## CaMgSi in P4/nmm, #129
DFT (LDA) results
volume: 22.1 Å³/atom
experiment: CaMgSi (Pnma): volume 22.93 Å³/atom (296 K, diffraction)

## BaCaBi₄O₈ in R3m, #160
DFT (r2SCAN) results
mean Bader charge (Ba): 1.59 e
mean Bader charge (Ca): 1.59 e
mean Bader charge (Bi): 1.84 e
mean Bader charge (O): -1.32 e

## Ag₂Ga₂Te₃S in C2, #5
r²SCAN and r²SCAN+rVV10 results
remark: signs depend on the cell's orientation
electrons' part of the Pockels coefficient (r63): -3.61 pm/V
electrons' part of the Pockels coefficient (r12): 3.40 pm/V
electrons' part of the Pockels coefficient (r52): -3.62 pm/V
electrons' part of the Pockels coefficient (r41): -3.61 pm/V
electrons' part of the Pockels coefficient (r43): -3.22 pm/V
electrons' part of the Pockels coefficient (r32): -3.19 pm/V

## Ag₂CoF₆ in P4₂/mnm, #136
hybrid DFT (HSE06) results
calculated gap of one spin: 3.03 eV

## Mg2Al2Se5 in P-3m1, sheet, 2 layers
GW (G0W0@PBEsol) results
calculated band gap: 2.74 eV

## EuCrO₄ in I4₁/amd, #141, 300 K
DFT (r2SCAN) results
frequency below which heat is carried in 100 nm grains (50%): 59 cm-1
frequency below which heat is carried in 100 nm grains (90%): 133 cm-1

## Zr2VAl in P4/mmm
DFT (r2SCAN) results
net magnetic moment: 0.47 μB/atom

## SrCa₃MgIn₃ in R3̄m, #166, R3̄m ordering, 25% unlike pairs
SevenNet-0 (machine-learned potential) results
energy relative to the R3m order with 50% unlike pairs: 0.045 meV/atom

## ordered W₀.₇₅Mo₀.₂₅(1 1 0) surface in P4/mmm, #123, WMo-terminated, with 2 W beneath
DFT (r2SCAN) results
work function: 3.96 eV

## Tl₂PdF₃Br in Amm2, #38
hybrid DFT (HSE06) results
calculated band gap: 2.91 eV

## Ca₂Ta₂O₇ in P2₁, #4
DFT (r2SCAN) results
volume: 12.8 Å³/atom
experiment: Ca2Ta2O7 (Fd-3m): volume 12.67 Å³/atom (diffraction)

## Sr₂MgWN₄ in Pmmn, #59
DFT (r2SCAN) results
mean Bader basin volume (Sr): 18.0 Å³
mean Bader basin volume (Mg): 5.7 Å³
mean Bader basin volume (W): 12.7 Å³
mean Bader basin volume (N): 18.9 Å³